Simulation summary

V2Cr4Ge3C3 in C2/c
functional: r²SCAN
3d-projected local density of states at the Fermi level per eV per vanadium atom: 1.44
3d-projected local density of states at the Fermi level per eV per chromium atom: 1.27
4s-projected local density of states at the Fermi level per eV per germanium atom: 0.024
4p-projected local density of states at the Fermi level per eV per germanium atom: 0.16
2p-projected local density of states at the Fermi level per eV per carbon atom: 0.075

Ba2CaPt7B2(10-11) surface in No. 166, a half layer of Ca termination above Pt
functional: r²SCAN
surface energy γ: 1.28 J/m²

pseudo-hollandite TlCr5Se8
functional: r²SCAN
electron band mass: 1.40 m_0

K2NiF4-type Ca2SiO4 in I4/mmm
functional: PBEsol
cell volume per atom: 10.5 Å^3/atom
measured: Ca2SiO4 (P21/c): volume = 12.24 Å³/atom (diffraction)